## Ca1 O3 S1 (space group Ama2)
r²SCAN results
elastic tensor component C11: 123 GPa
elastic tensor component C12: 46.4 GPa
elastic tensor component C13: 69.9 GPa
elastic tensor component C22: 96.5 GPa
elastic tensor component C23: 37.9 GPa
elastic tensor component C33: 102 GPa

## BaHBrCl (space group Pm), +0.5% biaxial strain in the (001) plane
r²SCAN results
ε(0): 8.3

## yttrium molybdenum oxide Y3MoO6 (space group R-3), at 600 K
r2SCAN+U results
size of cubic forces relative to harmonic forces in per cent for classical thermal motion: 21
four-phonon scattering as a percentage of all scattering of heat-carrying phonons: 5
tunnelling contribution as a percentage of thermal conductivity: 9

## La4PtIn3 intermetallic (space group Pmm2)
MACE-MPA-0 (machine-learned potential) results
remark: doubtful: it relaxed to a cell whose proportions differ from the given one's by over 8%; without LO-TO splitting
highest Γ-point phonon frequency: 137 1/cm

## Zr8Bi intermetallic (space group I4/mmm)
r²SCAN results
unscreened Drude plasma energy: 2.90 eV
minimum unscreened ħω_p over polarizations: 2.70 eV
lowest plasmon frequency: 16.44 eV
localized surface plasmon resonance quality factor −ε1/ε2 at 633 nm: 0.13
solar absorptivity of the opaque material: 38 %
daylight transmittance of a 10 nm film: 21 %

## nickel gallium germanide Ni4GaGe3 (space group Im-3m)
HSE06 results
remark: without LO-TO splitting
highest Γ-point phonon frequency: 226 1/cm

## SrPtGa intermetallic (space group P-6m2)
PBEsol results
lowest zone-center optical phonon frequency (negative if imaginary): 78.75 1/cm
phonon resistivity ρph perpendicular to c at T = 300 K: 18.88 μΩ cm
ρc (phonon-limited, 300 K): 44.24 μΩ cm
λ: 0.552
mean free path of electrons at 300 K: 5.727 nm

## TbPtAl (space group Pnma)
r²SCAN results
volume per atom: 19.6 Å³/atom

## lanthanum gold gallium germanide La2Au4GaGe3 (space group P-4m2)
r²SCAN results
partial DOS of La 5d states at EF per eV and La atom: 0.58
partial DOS of La 4f states at EF per eV and La atom: 0.11
partial DOS of Au 5d states at EF per eV and Au atom: 0.11
partial DOS of Ga 4s states at EF per eV and Ga atom: 0.098
partial DOS of Ga 4p states at EF per eV and Ga atom: 0.30
partial DOS of Ge 4s states at EF per eV and Ge atom: 0.043

## manganese zinc arsenide Mn2ZnAs2 (space group P-3m1)
BEEF-vdW results
volume per atom: 17.4 Å³/atom
lab value: volume = 19.13 Å³/atom (diffraction)

## yttrium magnesium nitride Y2MgN (space group P63/mmc)
r²SCAN results
elastic tensor component C11: 149 GPa
elastic tensor component C12: 40.5 GPa
elastic tensor component C13: 22.4 GPa
elastic tensor component C33: 123 GPa
elastic tensor component C44: 17.0 GPa

## CH8N10 (space group P-1)
r2SCAN+rVV10 results
me*: 9.00 mₑ

## Rb1 S3 Te1 (space group P-1)
r2SCAN+rVV10 results
elastic tensor component C44: 9.2 GPa
elastic tensor component C55: 8.5 GPa
elastic tensor component C66: 8.7 GPa
elastic tensor component C14: -0.2 GPa
elastic tensor component C15: 2.0 GPa
elastic tensor component C16: -2.4 GPa

## BaAgZn2 (space group R-3m)
r²SCAN results
bulk modulus: 43 GPa

## AgCu2VSe4 (space group P-42m), at 600 K
r²SCAN results
intragranular κ_lat along the a axis (grain size 100 nm): 1.1 W/(m K)
single-grain lattice thermal conductivity κl (b axis, 100 nm grain): 1.1 W/(m K)
κL along c in a single 100 nm grain: 0.77 W/(m K)

## Si0.03125Ge0.96875/Si0.40625Ge0.59375 on Si0.375Ge0.625(001)
HSE06 with spin–orbit coupling results
conduction band lineup (second layer measured from the first layer): -0.176 eV
valence band lineup (first layer measured from the second layer): 0.378 eV
calculated Eg(first layer): 0.729 eV
calculated Eg(second layer): 0.931 eV

## Sr2FeSbO6 (space group P21/c), at 300 K
r2SCAN+U results
lattice thermal conductivity along the a axis: 2.9 W/(m K)
κph ∥ b: 3.2 W/(m K)
c-axis phonon thermal conductivity kph: 2.8 W/(m K)

## B1 K1 O2 (space group R-3c), holes
r2SCAN with spin–orbit coupling results
maximum power factor divided by relaxation time at 300 K: 6.2 ×10¹⁰ W/(m K² s)
maximum power factor divided by relaxation time at 600 K: 7.6 ×10¹⁰ W/(m K² s)
maximum power factor divided by relaxation time at 900 K: 6.9 ×10¹⁰ W/(m K² s)

## Mg3Ag2Al7 (space group R-3m)
r²SCAN results
interband ε2 at 3 eV: 11
interband ε2 at 5 eV: 2.3

## WRuIr2 intermetallic (space group I-4m2), on the lattice of WRuNi2
HSE06 results
lowest zone-center optical phonon frequency (negative if imaginary): 178.1 1/cm

## ordered Ga0.25Al0.75As0.5Sb0.5 (space group P3m1)
LAK results
reciprocal of the direction-averaged inverse hole effective mass: 0.222 mₑ

## C1 Cl18 Rb4 Zr6 (space group C2/m), (110) surface plane, top layer Rb, then Cl and Cl, from the bulk band edges
r2SCAN+rVV10 results
surface ionisation energy: 4.59 eV

## palladium titanium oxide PdTiO4 (space group Cmmm)
r²SCAN results
mean net atomic charge of Pd from Bader analysis: 1.62 e
mean net atomic charge of Ti from Bader analysis: 2.37 e
mean net atomic charge of O from Bader analysis: -1.00 e

## hafnium sulfide HfS2 (space group P63/mmc), F_S center, in the growth that favours it most
r2SCAN+rVV10 with HSE06 band edges results
defect formation energy of the +1 charge state for EF at the valence band edge: -0.68 eV
defect formation energy of the 0 charge state for EF at the valence band edge: 1.17 eV

## zinc manganese oxide Zn3Mn5O8 (space group I-43m)
r2SCAN+U results
bulk modulus: 129 GPa

## amorphous Co77P23
r²SCAN results
remark: a learned potential made the glass
mass density (ρ): 8.00 g/cc

## La2MgMoO6 (space group P-1)
r2SCAN+U results
unsigned quadrupole coupling constant (QCC) of Mg: 2.91 MHz
max. NQR freq. (Mg): 0.793 MHz
principal EFG component Vzz at the Mo site: -10.3 ×10²¹ V/m²
Mo quadrupolar asymmetry parameter ηQ: 0.13
unsigned quadrupole coupling constant (QCC) of Mo: 5.50 MHz
max. NQR freq. (Mo): 1.64 MHz

## yttrium titanium oxide Y2Ti3O9 (space group Pnma), (001) surface plane
r²SCAN results
surface energy γ: 1.26 J m-2

## CuAl intermetallic (space group Pnma), (010) surface plane, top layer CuAl, then CuAl
r²SCAN results
workfunction: 4.70 eV

## Cs3OsN3 (space group P63/m)
r2SCAN+rVV10 results
me*: 4.30 mₑ

## tantalum phosphide TaP (space group I41md), +3% biaxial strain in the (100) plane
PBEsol results
reflectance at 589 nm: 49.39 %
refractive index at 589 nm: 4.103
refractive index at 193 nm: 2.422
optical extinction coefficient at a wavelength of 193 nm: 2.786

## manganese chromium oxide Mn3Cr3O8 (space group C2/m)
r2SCAN+U results
E_hull: 9 meV atom⁻¹
calculated density: 4.90 g/cc